Simulation summary

formula; space group; case; theory; remark; result; experiment
cubic ZrMoCr4; F-43m; -; r2SCAN meta-GGA; -; DOS at the Fermi level 0.86 per eV per atom; -
monoclinic Ga3BN4; Cm; -; an optimally tuned hybrid with spin-orbit coupling; -; calculated Eg 4.0 eV; -
TaS2 (0001) (P63/mmc) grown on MoSe2 (0001) (P63/mmc); -; -; r²SCAN+rVV10; this method failed a lab check: work of separation; work of separation W_sep 0.401 J m-2; -
cubic Y2NiRu; Fm-3m; -; r²SCAN+SOC; -; "μ_orb of Y (spins ∥ a) -0.002 Bohr magnetons; μ_orb of Ni (spins ∥ a) 0.037 Bohr magnetons; μ_orb of Ru (spins ∥ a) 0.011 Bohr magnetons"; -
Gd0.625Y0.375TiO3; Pnma; configurationally random alloy; r²SCAN+U; -; "mean absolute spin magnetic moment within Gd atomic spheres 6.82 Bohr magnetons; mean absolute spin magnetic moment within Ti atomic spheres 0.67 Bohr magnetons"; -
TiGeO3; R-3; -; r²SCAN+rVV10; -; B0 49 GPa; -
melt-quenched amorphous As-Te-Se-Ga (28.1 at.% Te, 22.9 at.% Se and 12 at.% Ga, balance As); -; -; a learned potential; -; "mass density (ρ) 4.928 g/cm3; atom density 32.975 atoms/nm³; mean coordination number 2.722"; -
rhombohedral TlScIn2F6; R-3; -; r2SCAN meta-GGA; -; "avg. Bader charge (Tl) 0.80 e; avg. Bader charge (Sc) 2.23 e; avg. Bader charge (In) 0.93 e; avg. Bader charge (F) -0.82 e"; -
monoclinic Mn2FeRhSi; P21; -; r2SCAN meta-GGA; -; "largest site-resolved magnetic moment 3.75 Bohr magnetons; saturation magnetic polarisation Js 1.12 T; absolute spin polarisation at the Fermi level 2 %; min(E_non-FM) − EFM -32 meV per magnetic atom"; -
PbFCl-type YSF; -; valence-band holes; r²SCAN+SOC; -; "maximum S²σ/τ at 300 K 11 ×10¹⁰ W/(m K² s); maximum S²σ/τ at 600 K 34 ×10¹⁰ W/(m K² s); maximum S²σ/τ at 900 K 58 ×10¹⁰ W/(m K² s)"; -
Ni2InSn3; Pn-3m; -; DFT (PBEsol); -; calculated Eg 0.0 eV; -
orthorhombic AgZn2F5; Cmcm; -; r2SCAN meta-GGA; -; ωLO,max 487 cm-1; -
monoclinic Er2O2Te; C2/c; -; r2SCAN meta-GGA; -; "shear elastic modulus 31 GPa; Young modulus 81 GPa"; -
PbI2 (0001) (P63mc) grown on SnSe (100) (Pnma); -; -; r²SCAN+rVV10; -; "work of separation W_sep 0.235 J m-2; shortest interatomic distance across the interface 3.82 Å; interface dipole potential -0.0272 eV"; -
rhombohedral Ba2La2Zn13; R-3m; -; r²SCAN+rVV10; -; B0 54 GPa; -
tetragonal Ba4YCuW2O12; P4/mmm; -; r²SCAN+SOC; -; "SOC-induced valence-band spin splitting 0.00 meV; valence-band spin-splitting constant 0.00 eV Å; conduction band spin-splitting energy 0.00 meV; conduction-band spin-splitting constant α 0.00 eV Å"; -
WPd3; I4/mmm; -1% uniaxial strain along [110]; EAM (force field); -; lowest optical-branch frequency at the BZ center (negative for an imaginary mode) 115.9 cm-1; -
tetragonal TiTe; I41md; -; DFT-LDA; -; volume per atom 20 Å³/atom; TiTe (P63/mmc): volume 20.34 Å³/atom (diffraction)
orthorhombic Cr3Al; Immm; -; r2SCAN meta-GGA; -; "hole effective mass along b 0.46 m0; hole effective mass along a 0.50 m0; hole effective mass along [001] 0.52 m0"; -
Hg2Sb3Br; C2/c; -; r²SCAN+rVV10; -; "avg. Bader charge (Hg) 0.06 e; avg. Bader charge (Sb) 0.17 e; avg. Bader charge (Br) -0.62 e"; -
monoclinic Hf2TiS6; C2/m; at 300 K; r²SCAN+rVV10; -; "κph ∥ a 2.5 W/(m K); LTC along the b-axis 5.9 W/(m K); lattice thermal conductivity along the c axis 3.6 W/(m K)"; -
KTh2V3O12; C2/c; -; HSE06 hybrid DFT; -; calculated Eg 4.9 eV; -
hexagonal Sc2Ir12Si7; P-6; -; r2SCAN meta-GGA; -; "interband imaginary permittivity ε″ at 3 eV 16; interband imaginary permittivity ε″ at 5 eV 9.0"; -
orthorhombic Cu2TeSeS2; Cmc21; -; r²SCAN+SOC; -; r2SCAN band gap with spin-orbit coupling 0.25 eV; -